Ti2MoGa (P4/mmm) / PET-OMAD-S (machine-learned potential) / lowest optical phonon at the zone centre (negative if imaginary) 164.2 cm⁻¹ / mean linear thermal expansion coefficient at 300 K 9.311 10⁻⁶/K / mean Grüneisen parameter at 300 K 1.566 / heat capacity at constant pressure at 300 K 93.32 J/(mol K) / entropy at 298.15 K 114.16 J/(mol K)
Ta3Mo5 (Im-3m) / PET-OMAD-S (machine-learned potential) / lowest optical phonon at the zone centre (negative if imaginary) 138.3 cm⁻¹ / mean linear thermal expansion coefficient at 300 K 6.081 10⁻⁶/K / mean Grüneisen parameter at 300 K 1.726 / heat capacity at constant pressure at 300 K 189.60 J/(mol K) / entropy at 298.15 K 252.72 J/(mol K)
ScZrRu2 (Fm-3m) / PET-OMAD-S (machine-learned potential) / lowest optical phonon at the zone centre (negative if imaginary) 183.2 cm⁻¹ / mean linear thermal expansion coefficient at 300 K 8.023 10⁻⁶/K / mean Grüneisen parameter at 300 K 1.643 / heat capacity at constant pressure at 300 K 94.40 J/(mol K) / entropy at 298.15 K 121.56 J/(mol K)
NbCoSi (F-43m) / DFT (r2SCAN) / lowest optical phonon at the zone centre (negative if imaginary) 289.9 cm⁻¹ / mean linear thermal expansion coefficient at 300 K 5.762 10⁻⁶/K / mean Grüneisen parameter at 300 K 1.466 / heat capacity at constant pressure at 300 K 65.28 J/(mol K) / entropy at 298.15 K 65.55 J/(mol K)
MgScIrPt (F-43m) / DFT (PBEsol) / lowest optical phonon at the zone centre (negative if imaginary) 123.1 cm⁻¹ / mean linear thermal expansion coefficient at 300 K 10.26 10⁻⁶/K / mean Grüneisen parameter at 300 K 1.991 / heat capacity at constant pressure at 300 K 94.76 J/(mol K) / entropy at 298.15 K 130.24 J/(mol K)
In2Al2AsP3 (P-4m2) / PET-OMAD-S (machine-learned potential) / lowest optical phonon at the zone centre (negative if imaginary) 59.88 cm⁻¹ / mean linear thermal expansion coefficient at 300 K 3.741 10⁻⁶/K / mean Grüneisen parameter at 300 K 0.502 / heat capacity at constant pressure at 300 K 176.96 J/(mol K) / entropy at 298.15 K 229.36 J/(mol K)
ordered Nb0.25Ta0.75 (P4/mmm) / DFT (PBEsol) / lowest optical phonon at the zone centre (negative if imaginary) 100.8 cm⁻¹ / mean linear thermal expansion coefficient at 300 K 6.842 10⁻⁶/K / mean Grüneisen parameter at 300 K 1.758 / heat capacity at constant pressure at 300 K 25.31 J/(mol K) / entropy at 298.15 K 39.42 J/(mol K)
PtCo3Si4 (R3) / PET-OMAD-S (machine-learned potential) / lowest optical phonon at the zone centre (negative if imaginary) 116.2 cm⁻¹ / mean linear thermal expansion coefficient at 300 K 9.992 10⁻⁶/K / mean Grüneisen parameter at 300 K 2.107 / heat capacity at constant pressure at 300 K 178.16 J/(mol K) / entropy at 298.15 K 194.40 J/(mol K)
Ta3Au (Cmmm) / DFT (PBEsol) / lowest optical phonon at the zone centre (negative if imaginary) 42.38 cm⁻¹ / mean linear thermal expansion coefficient at 300 K 7.548 10⁻⁶/K / mean Grüneisen parameter at 300 K 2.022 / heat capacity at constant pressure at 300 K 100.12 J/(mol K) / entropy at 298.15 K 160.64 J/(mol K)
Sc2Se2Te (Immm) / DFT (PBEsol) / lowest optical phonon at the zone centre (negative if imaginary) 47.83 cm⁻¹ / mean linear thermal expansion coefficient at 300 K 12.60 10⁻⁶/K / mean Grüneisen parameter at 300 K 1.054 / heat capacity at constant pressure at 300 K 119.85 J/(mol K) / entropy at 298.15 K 186.45 J/(mol K)
LiCo2Ge (Fm-3m) / PET-OMAD-S (machine-learned potential) / lowest optical phonon at the zone centre (negative if imaginary) 231.6 cm⁻¹ / mean linear thermal expansion coefficient at 300 K 10.79 10⁻⁶/K / mean Grüneisen parameter at 300 K 1.599 / heat capacity at constant pressure at 300 K 85.84 J/(mol K) / entropy at 298.15 K 91.04 J/(mol K)
PdNiSi4 (R-3m) / DFT (PBEsol) / lowest optical phonon at the zone centre (negative if imaginary) 70.08 cm⁻¹ / mean linear thermal expansion coefficient at 300 K 9.024 10⁻⁶/K / mean Grüneisen parameter at 300 K 1.577 / heat capacity at constant pressure at 300 K 135.48 J/(mol K) / entropy at 298.15 K 158.82 J/(mol K)
NiB (Cmcm) / DFT (PBEsol) / lowest optical phonon at the zone centre (negative if imaginary) 206.3 cm⁻¹ / mean linear thermal expansion coefficient at 300 K 8.490 10⁻⁶/K / mean Grüneisen parameter at 300 K 1.810 / heat capacity at constant pressure at 300 K 37.88 J/(mol K) / entropy at 298.15 K 34.46 J/(mol K) [lab value: heat capacity 34.63 J/(mol K) (298.15 K), standard entropy 30.1 J/(mol K) (298 K)]
SnHfO3 (R3m) / PET-OMAD-S (machine-learned potential) / lowest optical phonon at the zone centre (negative if imaginary) 118.6 cm⁻¹ / mean linear thermal expansion coefficient at 300 K 2.400 10⁻⁶/K / mean Grüneisen parameter at 300 K 0.369 / heat capacity at constant pressure at 300 K 103.80 J/(mol K) / entropy at 298.15 K 130.40 J/(mol K)
NiGaSn (F-43m) / PET-OMAD-S (machine-learned potential) / lowest optical phonon at the zone centre (negative if imaginary) 154.2 cm⁻¹ / mean linear thermal expansion coefficient at 300 K 15.27 10⁻⁶/K / mean Grüneisen parameter at 300 K 2.000 / heat capacity at constant pressure at 300 K 73.32 J/(mol K) / entropy at 298.15 K 106.59 J/(mol K)
PtSe (P42/mmc) / DFT (r2SCAN) / lowest optical phonon at the zone centre (negative if imaginary) 92.32 cm⁻¹ / mean linear thermal expansion coefficient at 300 K 4.421 10⁻⁶/K / mean Grüneisen parameter at 300 K 0.820 / heat capacity at constant pressure at 300 K 46.94 J/(mol K) / entropy at 298.15 K 69.46 J/(mol K)
BaMg2P2 (Fddd) / DFT (PBEsol) / lowest optical phonon at the zone centre (negative if imaginary) 38.29 cm⁻¹ / mean linear thermal expansion coefficient at 300 K 12.04 10⁻⁶/K / mean Grüneisen parameter at 300 K 1.256 / heat capacity at constant pressure at 300 K 114.90 J/(mol K) / entropy at 298.15 K 156.65 J/(mol K)
ZrTe (P4/nmm) / DFT (r2SCAN) / lowest optical phonon at the zone centre (negative if imaginary) 53.44 cm⁻¹ / mean linear thermal expansion coefficient at 300 K 16.01 10⁻⁶/K / thermal expansion coefficient across the c axis at 300 K 9.104 10⁻⁶/K / thermal expansion coefficient along the c axis at 300 K 29.83 10⁻⁶/K / mean Grüneisen parameter at 300 K 0.786 / heat capacity at constant pressure at 300 K 48.46 J/(mol K)
scheelite SrWO4 (I41/a) / DFT (PBEsol) / lowest optical phonon at the zone centre (negative if imaginary) 67.12 cm⁻¹ / mean linear thermal expansion coefficient at 300 K 11.82 10⁻⁶/K / mean Grüneisen parameter at 300 K 1.143 / heat capacity at constant pressure at 300 K 116.64 J/(mol K) / entropy at 298.15 K 141.72 J/(mol K) [lab value: linear thermal expansion coefficient 5.86 10⁻⁶/K (in the basal plane, 303 K, quoted from Deshpande and Suryanarayana), heat capacity 31.413 cal/(mol K) (298 K), standard entropy 133.9 J/(mol K) (298 K)]
V2Ru (I4/mmm) / DFT (r2SCAN) / lowest optical phonon at the zone centre (negative if imaginary) 197.4 cm⁻¹ / mean linear thermal expansion coefficient at 300 K 6.325 10⁻⁶/K / thermal expansion coefficient across the c axis at 300 K 6.525 10⁻⁶/K / thermal expansion coefficient along the c axis at 300 K 5.925 10⁻⁶/K / mean Grüneisen parameter at 300 K 1.671 / heat capacity at constant pressure at 300 K 69.45 J/(mol K)
cubic CsCdCl3 (Pm-3m) / PET-OMAD-S (machine-learned potential) / lowest optical phonon at the zone centre (negative if imaginary) 46.91 cm⁻¹ / mean linear thermal expansion coefficient at 300 K 27.14 10⁻⁶/K / mean Grüneisen parameter at 300 K 1.950 / heat capacity at constant pressure at 300 K 126.95 J/(mol K) / entropy at 298.15 K 236.50 J/(mol K)
BaAs2Sb (C2/m) / PET-OMAD-S (machine-learned potential) / lowest optical phonon at the zone centre (negative if imaginary) 20.91 cm⁻¹ / mean linear thermal expansion coefficient at 300 K 10.92 10⁻⁶/K / mean Grüneisen parameter at 300 K 0.772 / heat capacity at constant pressure at 300 K 97.44 J/(mol K) / entropy at 298.15 K 180.16 J/(mol K)
Sc2SbSe (P4/mmm) / PET-OMAD-S (machine-learned potential) / lowest optical phonon at the zone centre (negative if imaginary) 74.12 cm⁻¹ / mean linear thermal expansion coefficient at 300 K 13.53 10⁻⁶/K / thermal expansion coefficient across the c axis at 300 K 13.52 10⁻⁶/K / thermal expansion coefficient along the c axis at 300 K 13.54 10⁻⁶/K / mean Grüneisen parameter at 300 K 1.804 / heat capacity at constant pressure at 300 K 96.56 J/(mol K)
Nb2MoRu (Fm-3m) / DFT (PBEsol) / lowest optical phonon at the zone centre (negative if imaginary) 194.6 cm⁻¹ / mean linear thermal expansion coefficient at 300 K 5.435 10⁻⁶/K / mean Grüneisen parameter at 300 K 1.642 / heat capacity at constant pressure at 300 K 95.00 J/(mol K) / entropy at 298.15 K 117.48 J/(mol K)
ScZr3C (Pm-3m) / DFT (r2SCAN) / lowest optical phonon at the zone centre (negative if imaginary) 130.8 cm⁻¹ / mean linear thermal expansion coefficient at 300 K 5.394 10⁻⁶/K / mean Grüneisen parameter at 300 K 1.018 / heat capacity at constant pressure at 300 K 116.00 J/(mol K) / entropy at 298.15 K 153.60 J/(mol K)
Pt2CuAl (I4/mmm) / DFT (r2SCAN) / lowest optical phonon at the zone centre (negative if imaginary) 96.69 cm⁻¹ / mean linear thermal expansion coefficient at 300 K 9.762 10⁻⁶/K / mean Grüneisen parameter at 300 K 2.259 / heat capacity at constant pressure at 300 K 96.08 J/(mol K) / entropy at 298.15 K 136.32 J/(mol K)
Al2CO (I-42d) / PET-OMAD-S (machine-learned potential) / lowest optical phonon at the zone centre (negative if imaginary) 250.6 cm⁻¹ / mean linear thermal expansion coefficient at 300 K 4.868 10⁻⁶/K / mean Grüneisen parameter at 300 K 0.920 / heat capacity at constant pressure at 300 K 67.56 J/(mol K) / entropy at 298.15 K 53.00 J/(mol K)
GeSiN2O (Cc) / DFT (r2SCAN) / lowest optical phonon at the zone centre (negative if imaginary) 172.1 cm⁻¹ / mean linear thermal expansion coefficient at 300 K 2.508 10⁻⁶/K / mean Grüneisen parameter at 300 K 0.392 / heat capacity at constant pressure at 300 K 75.60 J/(mol K) / entropy at 298.15 K 64.05 J/(mol K)
BiSeO (I4/mmm) / PET-OMAD-S (machine-learned potential) / lowest optical phonon at the zone centre (negative if imaginary) 54.03 cm⁻¹ / mean linear thermal expansion coefficient at 300 K 14.88 10⁻⁶/K / thermal expansion coefficient across the c axis at 300 K 14.98 10⁻⁶/K / thermal expansion coefficient along the c axis at 300 K 14.70 10⁻⁶/K / mean Grüneisen parameter at 300 K 1.699 / heat capacity at constant pressure at 300 K 70.44 J/(mol K)
MgWO4 (Cmcm) / DFT (PBEsol) / lowest optical phonon at the zone centre (negative if imaginary) 87.93 cm⁻¹ / mean electronic relative permittivity 3.265 / mean linear thermal expansion coefficient at 300 K 11.16 10⁻⁶/K / mean Grüneisen parameter at 300 K 0.819 / heat capacity at constant pressure at 300 K 111.30 J/(mol K) / entropy at 298.15 K 118.62 J/(mol K) [lab value: MgWO4 (P2/c): linear thermal expansion coefficient 8.26 10⁻⁶/K (along b, 303 to 873 K, high-temperature powder XRD), heat capacity 26.14 cal/(mol K) (298 K); MgWO4 (monoclinic, P2/c): standard entropy 101 J/(mol K) (298 K)]
monoclinic ZrO2 / DFT (r2SCAN) / lowest optical phonon at the zone centre (negative if imaginary) 103.0 cm⁻¹ / mean linear thermal expansion coefficient at 300 K 5.696 10⁻⁶/K / mean Grüneisen parameter at 300 K 1.147 / heat capacity at constant pressure at 300 K 56.61 J/(mol K) / entropy at 298.15 K 49.62 J/(mol K) [lab value: linear thermal expansion coefficient 8 10⁻⁶/K (monoclinic, 298 to 1353 K), heat capacity 55.5 J/(mol K) (298 K, unstabilized), standard entropy 50.4 J/(mol K) (298.15 K, evaluated compilation)]
AgAlSeTe (I212121) / DFT (PBEsol) / lowest optical phonon at the zone centre (negative if imaginary) 23.88 cm⁻¹ / mean linear thermal expansion coefficient at 300 K 4.711 10⁻⁶/K / mean Grüneisen parameter at 300 K 0.527 / heat capacity at constant pressure at 300 K 93.80 J/(mol K) / entropy at 298.15 K 160.44 J/(mol K)